First-principles data

RuPt in P4/mmm
functional: HSE06
volume: 14.1 Å³ per atom

Yb in Fm-3m
functional: B3LYP
volume: 41.9 Å³ per atom
expt.: Yb (P63/mmc): volume = 41.63 Å³/atom (diffraction)

AgMg8Cd7Te16 in Pm
functional: r2SCAN
volume: 34.3 Å³ per atom

NbRuAu in Cmcm
functional: r2SCAN
volume: 16.3 Å³ per atom

Ag4Al in Immm
functional: PBEsol
volume: 16.3 Å³ per atom

Pu(OH)2Br in P21/m
functional: r2SCAN
volume: 13.5 Å³ per atom

chalcopyrite BeGeN2
functional: PET-MAD-S 1.6 (machine-learned potential)
volume: 9.2 Å³ per atom

Cu3AlO6 in Pmma
functional: r2SCAN
volume: 9.7 Å³ per atom